Simulation summary

Formula & Space group & System & Functional & Remark & Result & experiment \\
\hline
C7H7CaNO6 & C2/c & electrons & r²SCAN with spin–orbit coupling & The electrons are so heavy that they may hop rather than move in bands, which the calculation assumes & 600 K Seebeck coefficient when doped to 1e+18 carriers per cubic centimeter -772 uV/K; 600 K Seebeck coefficient when doped to 1e+19 carriers per cubic centimeter -574 uV/K; 600 K Seebeck coefficient when doped to 1e+20 carriers per cubic centimeter -375 uV/K; 600 K Seebeck coefficient when doped to 1e+21 carriers per cubic centimeter -177 uV/K & - \\
Rb3Ta(O2)4 & I-42m, #121 & - & r²SCAN & - & vibrational contribution to the free energy at 50 K 56 meV/atom; vibrational contribution to the free energy at 100 K 52 meV/atom; vibrational contribution to the free energy at 200 K 35 meV/atom; vibrational contribution to the free energy at 298 K 10 meV/atom; vibrational contribution to the free energy at 600 K -105 meV/atom; vibrational contribution to the free energy at 1000 K -313 meV/atom & - \\
CdZn2In2O6 & R3m, #160 & under biaxial strain of +3% in the (11-20) plane, other dimensions fixed & GGA-PBEsol & - & softest optical mode frequency at q = 0 (negative if unstable) 45.73 cm⁻¹ & - \\
La3Ag4Si4 & Immm, #71 & (010) face, top layer La3Ag4Si4, then La3Ag4Si4 & r²SCAN & - & shift of the outer Ag atoms toward the vacuum, relative to the slab midplane -0.08 Å & - \\
CrTaSe4 & P2/m, #10 & - & r²SCAN+rVV10 & - & size of the spin moment per chromium atom with spin-orbit interaction included 2.78 μB & - \\
CdIn2SiAs4 & I-42m, #121 & - & HSE06 with spin–orbit coupling & - & undoped Seebeck coefficient at 600 K in the density-of-states scattering model -773 uV/K; undoped Seebeck coefficient at 900 K in the density-of-states scattering model -500 uV/K & - \\
SrCdF4 & Cmcm & - & r²SCAN & - & E_form -3.23 eV atom⁻¹ & - \\
AgGaTe2 & P-4m2, #115 & - & HSE & - & high-frequency dielectric constant 9.25; index of refraction (n) 3.04; linear birefringence 0.012; sub-bandgap reflectance 0.255; electronic polarizability αe 21.1 Å³ per formula unit & AgGaTe2 (I-42d): electronic permittivity 11.86 (in the basal plane, 300 K), size of the birefringence 0.017 (at 15000 nm); AgGaTe2 (chalcopyrite, I-42d): refractive index 3.3 \\
CoF2 & P42/mnm, #136 & - & PBE+U & - & modulus of elasticity in shear (isotropic) 29.0 GPa; orientation-averaged Young's modulus 79.2 GPa; Poisson's ratio of a randomly oriented polycrystal 0.365; C11 106 GPa; C12 93.9 GPa; C13 77.6 GPa & shear modulus 39.2 GPa (single crystal, Voigt-Reuss-Hill average of measured single-crystal constants), Poisson's ratio 0.347 (rutile, 298 K, Hill average from single-crystal elastic constants, ultrasonic pulse) \\
WNiPt2 & Pmmm, #47 & - & r²SCAN & - & Bader volume averaged over W sites 12.9 Å3; Bader volume averaged over Ni sites 10.7 Å3; Bader volume averaged over Pt sites 16.5 Å3 & - \\
TiCuPt & P63/mmc, #194 & - & OFR2 & - & density of states within about 0.2 eV of the Fermi energy 0.744 states/eV per atom & - \\
MgTi2O2(PO4)2 & P21/c, #14 & Mg self-interstitial, defect formation energy minimized over growth conditions & r²SCAN with HSE06 band edges & further charges may be stable & midgap formation energy -0.83 eV & - \\
CsSmGeSe4 & P212121 & - & r²SCAN+rVV10 shifted to the HSE06 gap & 4f levels left out & calculated optical absorption onset relative to Eg 0.18 eV; threshold energy for direct absorption of 10 per micrometer 3.18 eV; direct absorption coefficient at 589 nm 0.00 per μm; ideal solar cell efficiency for a 0.5 μm thick absorber with direct absorption only 7.7 % & - \\
Rb2NpCl8 & P-1, #2 & - & r²SCAN+rVV10 & - & ΔE to next VB (same spin) 0.04 eV; absolute VBM↑–VBM↓ separation 0.97 eV & - \\
Tl2ScNpSe4 & P2/m, #10 & - & r²SCAN+rVV10 & - & electron effective mass along [010] 0.69 m0; effective mass of electrons along the crystallographic a axis 0.71 m0; effective electron mass along c* 6.8 m0 & - \\
C12H14FeN4O6 & P-1, #2 & - & r²SCAN+rVV10 & - & elastic modulus c24 2.1 GPa; elastic modulus c25 -3.6 GPa; elastic modulus c26 -3.6 GPa; elastic modulus c34 -0.6 GPa; elastic modulus c35 -14.5 GPa; elastic modulus c36 -5.8 GPa & - \\
Rb2PuZrSe4 & P2/m, #10 & - & r²SCAN+rVV10 & - & size of the spin moment per plutonium atom with spin-orbit interaction included 4.76 μB; size of the spin moment per zirconium atom with spin-orbit interaction included 0.40 μB & - \\
GeSiON2 & P21, #4 & - & r²SCAN & signs depend on the cell's orientation & d34 -2.1 pC/N; d36 1.7 pC/N & - \\
La2CuTi3O10 & I-4m2, #119 & - & r²SCAN shifted to the HSE06 gap & - & refractive index n (λ → ∞) 2.16; high-frequency dielectric constant 4.66; n(589 nm) 2.22; optical birefringence (λ → ∞) 0.016; birefringence Δn at 589 nm 0.027; Abbe coefficient 26 & - \\
La2O3 & R-3c, #167 & electrons & r²SCAN with spin–orbit coupling & - & maximum S²σ/τ at 300 K for abs(S) ≥ 100 μV/K 3.3 ×10¹⁰ W/(m K² s); maximum S²σ/τ at 600 K for abs(S) ≥ 100 μV/K 11 ×10¹⁰ W/(m K² s) & - \\
K2ZnTe2 & Ibam, #72 & - & r²SCAN+rVV10 & - & magnitude of e²qQ/h at the Zn site 1.40 MHz; highest ν_NQR(Zn) 0.416 MHz; principal component of the electric field gradient at the tellurium site -22.3 ×10²¹ V/m²; EFG asymmetry parameter η at the Te site 0.10 & - \\
B4PAsSb2 & I-42m, #121 & neutral Sb vacancy, periodic cell with 32 atoms & DFT-LDA & - & net μ_spin per cell 0.956 μB; largest atomic spin magnetic moment 0.036 μB & - \\
Ba2Ca2Sb2Se & I4/mmm, #139 & - & r²SCAN+rVV10 & - & Pugh ratio (K/G) 1.61; longitudinal sound velocity vL 3.91 km s⁻¹; transverse wave speed cT 2.28 km s⁻¹; vm 2.52 km s⁻¹; Debye temperature (ΘD) 226 K; minimum phonon thermal conductivity 0.43 W/(m·K) & - \\
KNpSn2Cl8 & P-1, #2 & - & r²SCAN+U & - & nearest-neighbour Sn–Cl distance 2.52 Å; nearest-neighbour Np–Cl distance 2.75 Å; nearest-neighbour K–Cl distance 3.10 Å & - \\
CaLa2Si6 & P6/mmm, #191 & - & r²SCAN & - & unscreened Drude plasma energy 5.36 eV; minimum unscreened ħω_p over polarizations 3.53 eV; lowest plasmon energy 14.11 eV; localized surface plasmon resonance quality factor −ε1/ε2 at 633 nm 1.0; percentage of solar radiation absorbed by an opaque slab 34 %; T_lum (film thickness 10 nm) 39 % & - \\
Gd10C4Cl17 & P-1, #2 & - & r²SCAN+rVV10 & - & net magnetization 0.00 μB per atom & - \\
Hf4MnRu3 & Pmmm, #47 & - & r²SCAN & - & E_form -0.65 eV atom⁻¹ & - \\
Ni2Ge & P21/m, #11 & - & r²SCAN & - & volume 12.0 A^3/atom & - \\
CuZnAl & P21/m, #11 & - & r²SCAN & - & 3d-projected electron count per Cu site in the occupied bands 9.7; Cu 3d-band center vs. EF (occupied states) -4.12 eV; 3d-projected electron count per Zn site in the occupied bands 9.9; Zn 3d-band center vs. EF (occupied states) -8.38 eV; 3p-projected electron count per Al site in the occupied bands 2.9; Al 3p-band center vs. EF (occupied states) -4.66 eV & - \\
zinc-blende ZnSe & F-43m & - & r²SCAN & - & unit cell dimension a 5.668 Å & a = 5.669 Å (zincblende, 298 K) \\
C5H9N3 & P21/c, #14 & - & r²SCAN+rVV10 & - & bulk elastic modulus 16 GPa & - \\
V3W2 & R-3m, #166 & - & HSE & - & softest optical mode frequency at q = 0 (negative if unstable) 153.3 cm⁻¹ & - \\